First-principles data

r2SCAN+rVV10 predicts that C28H30N4O4 in P-1 has a calculated least direct gap of 2.80 eV.
B3LYP predicts that La3CuGeSe7 in P63, No. 173 (based on the r²SCAN-rVV10 crystal structure) has a calculated least direct gap of 2.58 eV. In the lab, La3CuGeSe7 (P63) shows a band gap of 2.0 eV (hexagonal, approximate value).
DFT-HSE06 gives La3MnAlSe7 in P63, No. 173 a calculated least direct gap of 2.92 eV.
DFT-HSE06 predicts that InGaN2 in Pmc21, No. 26 has a calculated least direct gap of 1.59 eV. When In0.5Ga0.5N (alloy, wurtzite, P63mc) is measured, the band gap is 1.75 eV (film, 295 K, optical absorption).
HLE17 predicts that NdFeO3 in Pnma, No. 62 (r2SCAN+U relaxed structure) (remark: 4f levels left out) has a calculated least direct gap of 1.86 eV. Measurements on NdFeO3 (Pnma) find an optical gap of 2.06 eV (orthorhombic).
DFT-HSE06 predicts that K2PbCdO4 in P2/m, No. 10 has a calculated least direct gap of 2.28 eV, a calculated band gap with spin-orbit coupling of 2.16 eV and a calculated least direct gap with spin-orbit coupling of 2.29 eV.
DFT-HSE06 predicts that HgP2 in P63/mmc has a calculated least direct gap of 0.51 eV.
DFT-HSE06 gives Ca3Al2N4 in C2/m, No. 12 a calculated least direct gap of 2.47 eV and a calculated band gap with spin-orbit coupling of 2.47 eV.
DFT-HSE06 predicts that Na5NbS4Cl2 in Amm2, No. 38 has a calculated least direct gap of 3.23 eV and a calculated band gap with spin-orbit coupling of 3.20 eV.
DFT-HSE06 gives Rb2Se3 in Cmc21, No. 36 a calculated least direct gap of 1.66 eV and a calculated band gap with spin-orbit coupling of 1.55 eV.
DFT-HSE06 predicts that CuTaF6 in C2/m, No. 12 has a calculated least direct gap of 3.33 eV, a calculated band gap with spin-orbit coupling of 3.21 eV and a calculated least direct gap with spin-orbit coupling of 3.24 eV.
DFT-HSE06 predicts that LiBi2IrO6 in P21/c, No. 14 has a calculated least direct gap of 1.46 eV.